Simulation summary

r2SCAN+rVV10 gives BaBr₆MgPb in P3̄1c, trigonal a formation energy relative to the convex hull of 71 meV per atom, a cohesive energy (E_coh) of 3.48 eV per atom, a ρ of 4.46 g/cc and a SOC-corrected formation energy of -1.669 eV per atom. r2SCAN+rVV10 predicts that CaPb₅Te₆ in C2/m, monoclinic has a formation energy relative to the convex hull of 9 meV per atom, a cohesive energy (E_coh) of 3.45 eV per atom, a ρ of 7.51 g/cc and a SOC-corrected formation energy of -0.641 eV per atom. r2SCAN+U gives CuMoO4 in P-1 a formation energy relative to the convex hull of 32 meV per atom and a ρ of 5.14 g/cc. r2SCAN+U predicts that Cr₂O₈TmY in F222, orthorhombic (remark: 4f levels left out) has a formation energy relative to the convex hull of 3 meV per atom, a ρ of 5.25 g/cc and a total mag. moment w/o 4f contribution of 2 μB per formula unit. r2SCAN+rVV10 gives Cl₇P in P4̄2₁m, tetragonal a formation energy relative to the convex hull of 0.0 meV per atom, a cohesive energy (E_coh) of 2.26 eV per atom and a ρ of 1.99 g/cc. r2SCAN predicts that SrAg2F4 in Cmmm has a formation energy relative to the convex hull of 80 meV per atom, a cohesive energy (E_coh) of 3.98 eV per atom and a ρ of 5.99 g/cc. r2SCAN+rVV10 gives C₇H₆N₂O₃ in P2₁/c, monoclinic a formation energy relative to the convex hull of 489 meV per atom, a cohesive energy (E_coh) of 4.87 eV per atom and a ρ of 1.59 g/cc. r2SCAN gives NaSn₂ in C2/m, monoclinic a formation energy relative to the convex hull of 12 meV per atom, a cohesive energy (E_coh) of 2.72 eV per atom, a ρ of 4.88 g/cc and a SOC-corrected formation energy of -0.187 eV per atom. When NaSn2 (C2/m) is measured, the formation enthalpy is -62.75 kJ/mol (298 K, acid solution calorimetry). r2SCAN predicts that F₆NaOs in Fm3̄m, cubic has a formation energy relative to the convex hull of 7 meV per atom, a cohesive energy (E_coh) of 4.15 eV per atom, a ρ of 3.79 g/cc and a SOC-corrected formation energy of -2.348 eV per atom. r2SCAN+rVV10 predicts that Ce₂Cs₃Se₆Tl in C2/m, monoclinic has a formation energy relative to the convex hull of 30 meV per atom, a cohesive energy (E_coh) of 4.07 eV per atom, a ρ of 5.43 g/cc and a SOC-corrected formation energy of -1.593 eV per atom. r2SCAN+rVV10 gives C₁₃H₉NOS in P2₁, monoclinic a formation energy relative to the convex hull of 198 meV per atom, a cohesive energy (E_coh) of 5.33 eV per atom and a ρ of 1.55 g/cc. r2SCAN+U gives MgTiO(BO3) in P21/c a formation energy relative to the convex hull of 0.0 meV per atom and a ρ of 3.52 g/cc. r2SCAN+rVV10 predicts that Ba₃Br₄F₄Pb in P4mm, tetragonal has a formation energy relative to the convex hull of 10 meV per atom, a cohesive energy (E_coh) of 4.67 eV per atom, a ρ of 5.82 g/cc and a SOC-corrected formation energy of -3.038 eV per atom. r2SCAN+rVV10 gives Ca3Br5Cl in Cmmm a formation energy relative to the convex hull of 15 meV per atom, a cohesive energy (E_coh) of 4.08 eV per atom and a ρ of 3.19 g/cc. r2SCAN+U predicts that Rb2Ni(CO3)2 in R-3m has a formation energy relative to the convex hull of 50 meV per atom and a ρ of 4.07 g/cc. r2SCAN+rVV10 predicts that CaPaS₆Ta in P3̄1c, trigonal has a formation energy relative to the convex hull of 43 meV per atom, a cohesive energy (E_coh) of 5.60 eV per atom, a ρ of 4.84 g/cc and a SOC-corrected formation energy of -1.622 eV per atom. r2SCAN+rVV10 gives CaAl2Si2-type As₂BaCd₂ in P3̄m1, trigonal a formation energy relative to the convex hull of 0.0 meV per atom, a cohesive energy (E_coh) of 3.00 eV per atom and a ρ of 6.25 g/cc. r2SCAN predicts that As₄Li₆W in P6₃mc, hexagonal has a formation energy relative to the convex hull of 0.0 meV per atom, a cohesive energy (E_coh) of 3.27 eV per atom, a ρ of 4.13 g/cc and a SOC-corrected formation energy of -0.636 eV per atom. r2SCAN+rVV10 gives Cl₇IrK₃ in Cm, monoclinic a formation energy relative to the convex hull of 85 meV per atom, a cohesive energy (E_coh) of 3.32 eV per atom, a ρ of 3.03 g/cc, a SOC-corrected formation energy of -1.556 eV per atom and an E_coh (SOC) of 3.24 eV per atom. r2SCAN+rVV10 gives Cl₂S₂Th in C2/m, monoclinic a formation energy relative to the convex hull of 55 meV per atom, a cohesive energy (E_coh) of 4.98 eV per atom, a ρ of 4.35 g/cc and a SOC-corrected formation energy of -1.951 eV per atom. r2SCAN predicts that BaIO₆V in P1, triclinic has a formation energy relative to the convex hull of 63 meV per atom, a cohesive energy (E_coh) of 4.71 eV per atom, a ρ of 4.76 g/cc and a SOC-corrected formation energy of -1.921 eV per atom. r2SCAN+rVV10 predicts that CeYH2Cl4 in P-6m2 has a formation energy relative to the convex hull of 22 meV per atom, a cohesive energy (E_coh) of 4.41 eV per atom and a ρ of 3.74 g/cc. r2SCAN+U gives Br₆CaCeK in P3̄1c, trigonal a formation energy relative to the convex hull of 16 meV per atom and a ρ of 3.36 g/cc. r2SCAN gives Al₂Ca₄O₁₁Si₂ in C2, monoclinic a formation energy relative to the convex hull of 34 meV per atom, a cohesive energy (E_coh) of 6.24 eV per atom and a ρ of 3.62 g/cc. r2SCAN gives Ba₂CaO₆U in P2₁/c, monoclinic a formation energy relative to the convex hull of 0.0 meV per atom, a cohesive energy (E_coh) of 6.26 eV per atom, a ρ of 6.58 g/cc and a SOC-corrected formation energy of -3.422 eV per atom. Experiment gives Ba2CaO6U (perovskite type) a formation enthalpy of -3295.8 kJ/mol (298.15 K, solution calorimetry). r2SCAN+rVV10 gives PbInI2Cl in Cmcm a formation energy relative to the convex hull of 35 meV per atom, a cohesive energy (E_coh) of 2.83 eV per atom, a ρ of 5.52 g/cc and a SOC-corrected formation energy of -0.777 eV per atom. r2SCAN+U+rVV10 gives FrI₃Ti in C2/m, monoclinic a formation energy relative to the convex hull of 0.0 meV per atom, a ρ of 5.32 g/cc and a SOC-corrected formation energy of -1.327 eV per atom. r2SCAN predicts that Cs₂F₆IrTl in Fm3̄m, cubic has a formation energy relative to the convex hull of 22 meV per atom, a cohesive energy (E_coh) of 3.89 eV per atom, a ρ of 6.44 g/cc and a SOC-corrected formation energy of -2.295 eV per atom. r2SCAN predicts that AgNa₂PS₄ in Pmn2₁, orthorhombic has a formation energy relative to the convex hull of 36 meV per atom, a cohesive energy (E_coh) of 3.28 eV per atom and a ρ of 2.93 g/cc. r2SCAN predicts that Ba₂Ge in Fm3̄m, cubic has a formation energy relative to the convex hull of 37 meV per atom, a cohesive energy (E_coh) of 3.25 eV per atom and a ρ of 4.47 g/cc. r2SCAN+rVV10 gives Ce₂Cs₃PuTe₆ in C2/m, monoclinic a formation energy relative to the convex hull of 0.0 meV per atom, a cohesive energy (E_coh) of 4.09 eV per atom, a ρ of 5.61 g/cc and a SOC-corrected formation energy of -1.595 eV per atom. r2SCAN+U+rVV10 gives NiSnCl₆ (nickel hexachlorostannate) in P3̄1c, trigonal a formation energy relative to the convex hull of 0.0 meV per atom, a ρ of 3.39 g/cc and a SOC-corrected formation energy of -1.104 eV per atom.